Computed values

| Compound | Space group | System | Functional | V/N [Å³/atom] | lab value |
|---|---|---|---|---|---|
| Sr-Mg-Cu compound Sr₂MgCu | Cmmm | - | DFT (r2SCAN) | 31.2 | - |
| BiSbSeTe₂ | Cm | - | r²SCAN+D3(BJ) | 31.9 | - |
| ScNbRuRh | F-43m | - | DFT (r2SCAN) | 16.1 | - |
| copper indium gallium sulfide Cu₂InGaS₄ | I-42m | - | PET-OMat-S (machine-learned potential) | 20.3 | - |
| tantalum ruthenium silicide TaRu₅Si₄ | P4/mmm | - | r²SCAN+SOC | 13.0 | - |
| NbWIr6 | P-6m2 | 1 + 1 superlattice | DFT (r2SCAN) | 14.7 | - |
| ScAlO₃ (scandium aluminate) | P6₃cm | - | DFT (r2SCAN) | 10.2 | ScAlO3 (Pnma): volume = 9.30 Å³/atom (293 K, diffraction) |
| zirconium selenide Zr₃Se₂ | I4/mmm | at 3 GPa | r²SCAN+D3(BJ) | 20.6 | - |
| cubic double perovskite IrYBa₂O₆ | - | - | DFT (r2SCAN) | 14.6 | - |
| Mg5Ag4Zn2 | P-1 | - | DFT (r2SCAN) | 17.8 | - |
| copper cobalt fluoride Cu₆CoF₁₂ | P-1 | - | r²SCAN+U | 11.7 | - |
| LaS₂ (lanthanum disulfide) | Pnma | - | DFT (r2SCAN) | 23.3 | volume = 22.93 Å³/atom (diffraction) |